| Formula | Symmetry | System | Method | Remark | Result | experimental value |
|---|---|---|---|---|---|---|
| cubic Laves phase HoPt2 | - | - | AM05 | - | a 7.555 Å | a = 7.591 Å (powder X-ray diffraction) |
| trigonal praseodymium oxysulfide (0001) deposited on orthorhombic SrGa2Te4(010) | - | - | r2SCAN+rVV10 | - | work of separation (WoS) 0.431 J m-2; shortest interfacial contact distance 2.39 Å; interfacial dipole -0.00885 eV | - |
| ordered Hf0.5Zr0.5O2 | Pc, monoclinic | Si dopant on a Hf site adjacent to a Zr monovacancy, an ordered alloy | HSE | Si_Hf–v_Zr(-4) may not be converged; Si_Hf–v_Zr can rearrange into a lower defect; some electrons of Si_Hf(-2) may be the host's own; v_Zr can rearrange into a lower defect | pairing energy for n-type limit, EF = Ec (isolated defects minus complex) 0.48 eV | - |
| K5LiGe2O7 | P21/c | - | r²SCAN | - | number of electrons in occupied 2p states per O atom 5.2; occupied O 2p band centre relative to the VBM -1.30 eV | - |
| BaBPO5 (barium borophosphate) | P3121, trigonal | (11-20) face, terminated by 2 O over BaP, 2 O and 2 B, from the bulk band edges | r²SCAN | - | E_vac − E_CBM 0.61 eV | - |
| Mg2AlO2(BO3) | Pbam, orthorhombic | at 300 K | r²SCAN | - | intragranular κ_lat along the a axis (grain size 100 nm) 11 W/mK; grain-interior phonon thermal conductivity parallel to b at 100 nm grain size 8.1 W/mK; grain-interior phonon thermal conductivity parallel to c at 100 nm grain size 22 W/mK | - |
| A15 Mo3Ge | - | - | phonons alone in r2SCAN, at 300 K | - | electron MFP at 300 K 6.3 nm; resistivity due to electron-phonon scattering at 300 K 15.32 uOhm cm | resistivity = 33.5 μΩ cm |
| tungsten(110) (Im-3m) deposited on monoclinic strontium dialuminate (001) | - | - | r2SCAN+rVV10 | - | shortest interfacial contact distance 2.12 Å; interfacial dipole 1.72 eV | - |